formula, symmetry, system, theory, result, expt.
Mg₃Ti₃In₂, Pm, -, DFT-r2SCAN, energy above hull 51 meV/atom; cohesive energy 3.10 eV/atom; states at Fermi level 0.46 per eV per atom; unenhanced Sommerfeld coefficient 8.72 mJ/(mol K²); density 4.69 g/cm³, -
NbMoO5, P4/nmm, -, PBEsol+DMFT, electronic heat capacity coefficient γ 9.723 mJ/(mol K²), -
Y₁₁Zn₄Al₉, Cmmm, -, DFT-r2SCAN, energy above hull 50 meV/atom; cohesive energy 3.90 eV/atom; states at Fermi level 0.50 per eV per atom; unenhanced Sommerfeld coefficient 28.3 mJ/(mol K²); density 4.55 g/cm³, -
Rh₃AuGe₄, Pm, -, DFT-r2SCAN, energy above hull 0.0 meV/atom; cohesive energy 4.83 eV/atom; states at Fermi level 0.19 per eV per atom; unenhanced Sommerfeld coefficient 3.68 mJ/(mol K²); density 10.42 g/cm³; formation energy with spin-orbit coupling -0.431 eV/atom, -
B2 LaTl, -, -, DFT-PBEsol, mean linear thermal expansion coefficient at 300 K 11.50 10⁻⁶/K; mean Grüneisen parameter at 300 K 1.352; heat capacity at constant pressure at 300 K 51.16 J/(mol K); entropy at 298.15 K 111.76 J/(mol K), -
Fe₄Co₈Al₃Si, R3̄m, -, DFT-r2SCAN, energy above hull 0.0 meV/atom; cohesive energy 4.91 eV/atom; states at Fermi level 0.17 per eV per atom; unenhanced Sommerfeld coefficient 6.6 mJ/(mol K²); density 7.43 g/cm³, -
Mg2PdCuGe2, Ibam, -, DFT-r2SCAN, energy above hull 39 meV/atom; cohesive energy 3.52 eV/atom; states at Fermi level 0.37 per eV per atom; unenhanced Sommerfeld coefficient 5.22 mJ/(mol K²); density 5.91 g/cm³, -
bismutocolumbite (bismuth niobate) (BiNbO4), -, -, "r²SCAN, harmonic", ratio of the lowest phonon gap's upper edge to its lower (1 if there is no gap) by r2SCAN 1; zero-point energy by r2SCAN 61.5 meV per atom; vibrational entropy at 298 K by r2SCAN 137.4 J/(mol K), "BiNbO4 (phase not stated): standard entropy = 147.9 J/(mol K) (298.15 K, low-temperature heat capacity)"
MnP₂O₈, C2/c, -, r²SCAN+U, isochoric heat capacity (50 K) 18 J/(mol K); isochoric heat capacity (100 K) 57 J/(mol K); isochoric heat capacity (200 K) 126 J/(mol K); isochoric heat capacity (298 K) 170 J/(mol K); isochoric heat capacity (600 K) 233 J/(mol K); isochoric heat capacity (1000 K) 257 J/(mol K), -
KNb4O6, P4/mmm, -, DFT-r2SCAN, energy above hull 0.0 meV/atom; cohesive energy 6.45 eV/atom; states at Fermi level 0.26 per eV per atom; unenhanced Sommerfeld coefficient 6.8 mJ/(mol K²); density 5.93 g/cm³, -
Ba₃Fe₃NbSi₂O₁₄, P321, -, r²SCAN+U, isochoric heat capacity (50 K) 92 J/(mol K); isochoric heat capacity (100 K) 205 J/(mol K); isochoric heat capacity (200 K) 347 J/(mol K); isochoric heat capacity (298 K) 428 J/(mol K); isochoric heat capacity (600 K) 524 J/(mol K); isochoric heat capacity (1000 K) 554 J/(mol K), -
Ag₃Au₂Sn, Fddd, -, DFT-r2SCAN, energy above hull 49 meV/atom; cohesive energy 3.15 eV/atom; states at Fermi level 0.26 per eV per atom; unenhanced Sommerfeld coefficient 3.72 mJ/(mol K²); density 12.66 g/cm³; formation energy with spin-orbit coupling -0.030 eV/atom, -
Mg₆Pd₇Al₁₆, Fm3̄m, -, DFT-r2SCAN, energy above hull 11 meV/atom; cohesive energy 3.84 eV/atom; states at Fermi level 0.31 per eV per atom; unenhanced Sommerfeld coefficient 20.9 mJ/(mol K²); density 4.62 g/cm³, -
KIr₂GeP, I4mm, -, DFT-r2SCAN, energy above hull 0.0 meV/atom; cohesive energy 5.08 eV/atom; states at Fermi level 0.23 per eV per atom; unenhanced Sommerfeld coefficient 2.70 mJ/(mol K²); density 8.17 g/cm³; formation energy with spin-orbit coupling -0.580 eV/atom, -
Ca₂Ni₆P₅, I4/mmm, -, DFT-r2SCAN, energy above hull 16 meV/atom; cohesive energy 4.59 eV/atom; states at Fermi level 0.53 per eV per atom; unenhanced Sommerfeld coefficient 16.1 mJ/(mol K²); density 5.56 g/cm³, -
Ca₂IrPdN, P4/mmm, -, DFT-r2SCAN, energy above hull 47 meV/atom; cohesive energy 4.75 eV/atom; states at Fermi level 0.32 per eV per atom; unenhanced Sommerfeld coefficient 3.75 mJ/(mol K²); density 7.01 g/cm³; formation energy with spin-orbit coupling -0.704 eV/atom, -
BaRhGa₂, Cmcm, -, DFT-r2SCAN, energy above hull 55 meV/atom; cohesive energy 3.92 eV/atom; states at Fermi level 0.51 per eV per atom; unenhanced Sommerfeld coefficient 4.76 mJ/(mol K²); density 6.82 g/cm³, -
Ti₄InGa₅, P4/m, -, DFT-r2SCAN, energy above hull 25 meV/atom; cohesive energy 3.98 eV/atom; states at Fermi level 0.54 per eV per atom; unenhanced Sommerfeld coefficient 12.8 mJ/(mol K²); density 6.72 g/cm³, -
KNaSe, Pnma, -, r²SCAN+rVV10, isochoric heat capacity (50 K) 30.6 J/(mol K); isochoric heat capacity (100 K) 56.4 J/(mol K); isochoric heat capacity (200 K) 69.3 J/(mol K); isochoric heat capacity (298 K) 72.3 J/(mol K); isochoric heat capacity (600 K) 74.1 J/(mol K); isochoric heat capacity (1000 K) 74.7 J/(mol K), -
V₃Si (trivanadium silicide), P4/mmm, -, PBEsol+DMFT, electronic heat capacity coefficient γ 13.000 mJ/(mol K²), "V3Si (Pm-3n): Sommerfeld coefficient = 52.8 mJ/(mol K²) (below a martensitic transformation at 21.2 K, by heat capacity, on a single crystal)"
monoclinic lanthanum vanadite (LaVO3), -, -, r²SCAN+U, static bulk modulus 177 GPa; bulk modulus at 0 K 172 GPa; bulk modulus at 300 K 166 GPa; heat capacity at constant pressure at 300 K 102.5 J/(mol K); specific heat at 300 K 0.430 J/(g K), -
Cs₂CrBr₂Cl₄, Fmmm, -, r²SCAN+U+rVV10, energy above hull 101 meV/atom; states at Fermi level 0.65 per eV per atom; unenhanced Sommerfeld coefficient 13.86 mJ/(mol K²); density 3.89 g/cm³, -
MnNi3, I4/mmm, -, DFT-r2SCAN, energy above hull 29 meV/atom; cohesive energy 4.47 eV/atom; states at Fermi level 0.62 per eV per atom; unenhanced Sommerfeld coefficient 5.84 mJ/(mol K²); density 8.56 g/cm³, -
MgPtSi, Pnma, -, DFT-r2SCAN, volume at 300 K 16.24 Å³/atom; density at 300 K 8.44 g/cm³; static bulk modulus 128 GPa; bulk modulus at 0 K 125 GPa; bulk modulus at 300 K 120 GPa; heat capacity at constant pressure at 300 K 70.5 J/(mol K), -
HfZrCoAs, P21/m, "(100) surface, 9.9 Å film", PBEsol+DMFT, electronic heat capacity coefficient γ 9.528 mJ/(mol K²), -
Sr₁₀MnRu₄O₂₀, I4/mmm, -, r²SCAN+U, energy above hull 6 meV/atom; states at Fermi level 0.15 per eV per atom; unenhanced Sommerfeld coefficient 12.2 mJ/(mol K²); density 5.79 g/cm³, -
CeMn₄Al₈, I4/mmm, -, DFT-r2SCAN, energy above hull 1 meV/atom; cohesive energy 3.86 eV/atom; states at Fermi level 0.47 per eV per atom; unenhanced Sommerfeld coefficient 14.6 mJ/(mol K²); density 4.65 g/cm³, -
GaHfSbO₆, Pna2₁, -, "PET-MAD, harmonic, at constant volume, on a structure that the potential relaxed and DFT didn't", harmonic heat capacity at 298 K by a learned potential 163.8 J/(mol K), -
CoIrAs6, C2/m, -, DFT-r2SCAN, energy above hull 12 meV/atom; cohesive energy 4.01 eV/atom; states at Fermi level 0.002 per eV per atom; unenhanced Sommerfeld coefficient 0.040 mJ/(mol K²); density 7.94 g/cm³; formation energy with spin-orbit coupling -0.376 eV/atom, -
BaAu₂GaGe, P4/nmm, -, DFT-r2SCAN, energy above hull 16 meV/atom; cohesive energy 3.70 eV/atom; states at Fermi level 0.47 per eV per atom; unenhanced Sommerfeld coefficient 5.55 mJ/(mol K²); density 9.78 g/cm³; formation energy with spin-orbit coupling -0.591 eV/atom, -
Rh₂CuSb, Fm3̄m, -, DFT-r2SCAN, energy above hull 22 meV/atom; cohesive energy 4.62 eV/atom; states at Fermi level 0.67 per eV per atom; unenhanced Sommerfeld coefficient 6.28 mJ/(mol K²); density 11.1 g/cm³; formation energy with spin-orbit coupling -0.288 eV/atom, -
CdI2-type titanium dichloride (TiCl2), -, -, "harmonic phonons (r²SCAN+rVV10, with PBEsol+U's Born charges)", "most imaginary phonon (negative, or 0 if there is none) by r2SCAN 0 cm⁻¹; top of the phonon spectrum by r2SCAN 349 cm⁻¹; mean phonon frequency by r2SCAN 197 cm⁻¹; ratio of the lowest phonon gap's upper edge to its lower (1 if there is no gap) by r2SCAN 1.39; zero-point energy by r2SCAN 36.6 meV per atom; vibrational entropy at 298 K by r2SCAN 91.5 J/(mol K)", standard entropy = 87.4 J/(mol K) (298.15 K)